Q: What does r2SCAN give for Au1 Ca1 La1 in P6̄2m, No. 189?
A: The density of states at the Fermi level is 1.04 per eV per atom.

Task: estimate the HSE06 result for O5 P1 Tc1 in C2/c, No. 15.
Answer: magnitude of the largest Tc magnetic moment within atomic spheres 0.79 Bohr magnetons and magnitude of the largest O magnetic moment within atomic spheres 0.18 Bohr magnetons

Q: What does GW (G0W0 from HSE06) give for antipolar orthorhombic ZrO₂ (-0.8% (001) biaxial strain)?
A: The computed band-gap energy is 5.81 eV.
In the lab, unstrained ZrO2 (P21/c) shows a band gap of 5.5 eV.

Q: What does r2SCAN+D3 give for non-crystalline Si₁₄Ga₆Te₈₀ (remark: a learned potential made the glass)?
A: The computed band gap excluding tail states is 1.095 eV.

Task: estimate the r2SCAN result for As1 Rh1 Sc1 in Pnma, No. 62.
Answer: real part of the dielectric constant at a wavelength of 633 nm 6.9 and Im(ε) at 633 nm 17

Task: estimate the r2SCAN+rVV10 result for Hf2 Mg1 Rb2 Se6 in C2/m, No. 12.
Answer: volume per atom 28.7 Å³/atom

Task: estimate the r2SCAN+rVV10 shifted to the HSE06 gap result for Br5 Ca1 K1 Zn1 in C2/c, No. 15.
Answer: direct optical absorption onset E_onset at 1 μm⁻¹ 5.15 eV, computed offset of the absorption onset above the band gap 0.07 eV, direct optical absorption onset E_onset at 10 μm⁻¹ 5.79 eV, linear absorption coefficient (direct transitions, 589 nm) 0.00 per μm and ideal solar cell efficiency for a 0.5 μm thick absorber with direct absorption only 0.0 %

Q: What does PBEsol give for Ge1 Pb4 S5 in I4, No. 79 (-0.8% (001) biaxial strain)?
A: The photon energy at which the absorption coefficient reaches 10 μm⁻¹ is 1.253 eV, the reflectance at 589 nm is 49.83 %, the n at 589 nm is 5.107, the extinction coefficient κ (λ = 589 nm) is 1.850, the n at 193 nm is 1.047 and the extinction coefficient κ (λ = 193 nm) is 1.784.

Task: estimate the PBEsol result for Tl3PoF in Pm-3m.
Answer: polycrystalline shear modulus in the Voigt-Reuss-Hill approximation 13.65 GPa, modulus of elasticity (Hill average) 36.01 GPa, stiffness matrix element C11 63.43 GPa, stiffness matrix element C12 18.07 GPa, stiffness matrix element C44 9.59 GPa and polycrystalline Poisson's ratio ν (Hill average) 0.319

Q: What does r2SCAN give for Mg1 Os2 Ta1 in P4/mmm, No. 123?
A: The volume per atom is 15.5 Å³/atom.

Task: estimate the r2SCAN result for HfNbMoZn in P4mm.
Answer: interband ε_2 at 3 eV 23 and interband ε_2 at 5 eV 13

Q: What does r2SCAN give for La8Ru3Rh2 in C2/m?
A: The La 5d partial density of states at the Fermi level per eV per La atom is 0.32, the La 4f partial density of states at the Fermi level per eV per La atom is 0.029, the Ru 4d partial density of states at the Fermi level per eV per Ru atom is 0.14 and the Rh 4d partial density of states at the Fermi level per eV per Rh atom is 0.073.

Q: What does phonons at Γ and the response to a field (r2SCAN) give for Li2 Se3 Sn1 in Cc, No. 9?
A: The low-frequency dielectric constant used as input to AMSET is 8.0 and the effective phonon energy for polar optical scattering is 29 meV.

Q: What does r2SCAN+rVV10 give for As1 H1 S4 Tl2 in P1, No. 1?
A: The mean Bader atomic volume of thallium is 29.7 Å3, the mean Bader atomic volume of arsenic is 14.5 Å3, the mean Bader atomic volume of hydrogen is 5.4 Å3 and the mean Bader atomic volume of sulfur is 28.1 Å3.

Task: estimate the r2SCAN result for Ba1 Cs1 Er1 O3 in Cmcm, No. 63.
Answer: enthalpy of formation -2.90 eV/atom

Task: estimate the HSE06 result for Mo1 Pd2 Pt12 V1 in I4/mmm, No. 139.
Answer: computed band-gap energy 0.00 eV